Computed values

| formula | symmetry | method | result | experiment |
|---|---|---|---|---|
| orthorhombic Mn2O3 | Immm | DFT (r2SCAN) | net spin moment 1.60 Bohr magnetons per atom | - |
| CdO | Fm-3m | DFT-PBEsol | average volume per atom 13.0 Å³ per atom | volume = 12.95 Å³/atom (diffraction) |